r²SCAN + SOC gives holes in BiScSe3 (R3m) (remark: The undoped crystal's own electrons and holes change the coefficient by 10 μV/K or more up to 10¹⁸ per cm³ at 600 K and up to 10¹⁹ at 900 K, and the second set's often at heavier doping and lower temperature too. Those values hang on the gap, and on giving electrons and holes the same relaxation time. r2SCAN usually makes a gap too narrow. HSE06 gives these bands a gap of 0.65 eV) a highest power factor over relaxation time (300 K) of 3.7 ×10¹⁰ W/(m K² s), a highest power factor over relaxation time (600 K) of 13 ×10¹⁰ W/(m K² s) and a highest power factor over relaxation time (900 K) of 22 ×10¹⁰ W/(m K² s).
PBEsol predicts that ordered Rb$_{0.5}$Na$_{0.5}$LiSe (P4mm, no. 99) has a lowest optical phonon at the zone centre (negative if imaginary) of 74.95 cm⁻¹, a mean electronic relative permittivity of 4.277, a long-wavelength refractive index (mean over directions) of 2.068 and a birefringence (extraordinary less ordinary index) of -0.056.
r²SCAN+rVV10 predicts that I-42d MgGeAs2(001) on Cmc21 Sr2Nb2O7(010) has a work of separation of 0.619 J/m², a shortest distance across of 2.00 Å and an interface dipole of 0.910 eV.
r2SCAN predicts that a neutral Se vacancy (VSe) (site 2 of 4) in Ge$_7$S$_2$Se$_4$Te (Cm, no. 8) (42-atom supercell) has a calculated gap between filled and empty levels of 0.000 eV.
HSE12s gives Cu3Nb2O8 (P-1) (remark: not the ground state) a calculated band gap of 4.12 eV. Experiment gives Cu3Nb2O8 (P-1) a band gap of 2.5 eV (film, 145 nm, 295 K, UV-vis absorption edge).
r²SCAN with HSE06 band edges gives Al replacing Si (AlSi) in CuSi$_2$P$_3$ (Cc, no. 9) (Wyckoff 4a (0.01, 0.25, 0.5), at the chemical potential limit that most favors the defect) a formation energy with Fermi level at valence band top (charge 0) of 0.75 eV and a formation energy with Fermi level at valence band top (charge -1) of 0.80 eV.
HSE06 predicts that tellurium dioxide (Fdd2, no. 43) (+3% biaxial strain parallel to (001), zero out-of-plane strain) has a calculated band gap of 4.19 eV. In experiments on unstrained TeO2 (amorphous), the optical gap is 3.37 eV.
SOGGA gives Ba$_2$YO$_3$F (P4/nmm, no. 129) a formation energy of -3.23 eV/atom.
r2SCAN gives amorphous FeTaBP (atomic ratio Fe:Ta:B:P = 70:5:18:7) (remark: a learned potential made the glass) a harmonic heat capacity (100 K) of 0.208 J/(g K), a harmonic heat capacity (150 K) of 0.298 J/(g K), a harmonic heat capacity (200 K) of 0.353 J/(g K), a harmonic heat capacity (250 K) of 0.388 J/(g K), a harmonic heat capacity (300 K) of 0.410 J/(g K) and a harmonic heat capacity (400 K) of 0.436 J/(g K).
r²SCAN with HSE06 band edges gives a substitutional I atom (IC) in carbon (Fd-3m, no. 227) (under the most favorable growth conditions for the defect) a formation energy with Fermi level in mid gap of 24.46 eV.
r2SCAN predicts that the (0001) face of hexagonal tungsten disilicide (terminated by WSi$_2$ over WSi$_2$, from the bulk band edges) has a surface electron affinity of 3.75 eV.
PBEsol predicts that NaLi3Cu2As2 (Pm) has a shear modulus (Hill average) of 24.13 GPa, a Young's modulus (Hill average) of 60.45 GPa, an energy of mixing from Na2CuAs and Li2CuAs in the Cmcm structure of 26.88 meV/atom, a Poisson's ratio (Hill average) of 0.253, a longitudinal speed of sound in a polycrystal of 4.312 km/s and a transverse speed of sound in a polycrystal of 2.480 km/s.
HSE06 predicts that pyrite-type SiAs2 (Pa-3) has a volume of 18.2 Å³/atom. In the lab, it shows a volume of 18.21 Å³/atom (diffraction).
r2SCAN gives CoNi5Rh2 (Pbam) a site moments (Co) of 2.18 μB and a site moments (Rh) of 0.89 μB.
r²SCAN+rVV10 predicts that K$_2$CaThS$_4$ (P2/m, no. 10) has an energy above hull of 10 meV/atom, a cohesive energy of 4.94 eV/atom, a density of 3.66 g/cm³ and a formation energy with spin-orbit coupling of -2.100 eV/atom.
r2SCAN predicts that Sr$_2$Au$_2$Sn (C2/c, no. 15) has a field gradient Vzz (Sr) of 3.14 ×10²¹ V/m², a field gradient's asymmetry (Sr) of 0.45, a quadrupole coupling size (Sr) of 23.1 MHz, a highest NQR line (Sr) of 3.79 MHz, a field gradient Vzz (Sn) of 8.22 ×10²¹ V/m² and a field gradient's asymmetry (Sn) of 0.22.